DFT results

Crystal  Space group  System  observed  Theory  Remark  Result
Zr5NiSb3  No. 193  -  -  linear response in r2SCAN  -  λep (r2SCAN) 0.47
AgCuAl  No. 216  -  -  PBE  -  density of electronic states g(E) within roughly 0.2 eV on either side of the Fermi level 0.395 states/eV per atom; average Fermi velocity 11.16 10⁵ m/s
LiMg2Ga  Fm-3m  -  -  LAK  -  density of electronic states g(E) within roughly 0.2 eV on either side of the Fermi level 0.238 states/eV per atom; average Fermi velocity 6.820 10⁵ m/s
NbNiTe2  No. 53  -  -  r²SCAN  -  ΔEf -0.49 eV/atom
chalcopyrite LiInTe2  -  -  -  PET-OMAD-S (machine-learned potential)  -  bulk elastic modulus 27 GPa
Rb2K2IrO4  No. 12  -  -  r²SCAN  -  maximum atomic magnetic moment μ_max 1.17 μ_B; spontaneous magnetization 0.00 T; energy change from FM to the most stable non-FM ordering -3 meV per magnetic atom
LaRhSb  Pnma  -  -  r²SCAN  -  G 37 GPa; Young's modulus E 99 GPa
Ti2WB2C2  No. 187  -  -  r2SCAN+rVV10  -  volume per atom 9.4 Å³/atom
NaLiBeI4  I-4  -  -  r2SCAN+rVV10  -  ΔEf -1.04 eV/atom
ScRhO3  No. 161  -  -  r2SCAN+rVV10  -  decomposition energy (negative if stable) 23 meV atom⁻¹
Mo2SSe3  No. 11  2D slab, 2 layers thick  -  PBE+D3(BJ)  doubtful  electron effective mass 1.02 m_0
NbTaMo2  No. 65  -  -  PET-OMAD-S (machine-learned potential)  -  Voigt–Reuss–Hill shear modulus 60.05 GPa; modulus of elasticity (Hill average) 164.5 GPa; polycrystalline Poisson's ratio ν (Hill average) 0.369; isotropic aggregate VP 4.950 km/s; vt (polycrystal) 2.252 km/s; θD^el 297.9 K
Hg-doped Al6Ga28In2N36  -  -  -  VASP (PBE+U)  -  Eb (hole capture) 0.381 eV; coefficient of radiative electron capture 0.281 10⁻¹³ cm³/s
Ca3Ti4F22  No. 1  -  -  a learned potential, on a structure that the potential relaxed and DFT didn't  -  V_MLIP (MLIP-relaxed geometry, not DFT-relaxed) 16.09 Å³/atom; MLFF formation energy E_form of the MLFF-optimised structure without DFT re-optimisation -3.697 eV/atom; MLP-predicted formation energy with respect to competing phases for a structure relaxed by the MLP only, without DFT 58 meV atom⁻¹
MnRuCl6  No. 15  -  -  r2SCAN+rVV10  -  maximum atomic magnetic moment μ_max 4.03 μ_B; spontaneous magnetization 0.19 T; energy change from FM to the most stable non-FM ordering 2 meV per magnetic atom
hexagonal Li3Sb  No. 194  -  Li3Sb (Fm-3m): smallest direct gap 3.1 eV (film, optical)  GLLB-SC  -  computed lowest direct bandgap 2.673 eV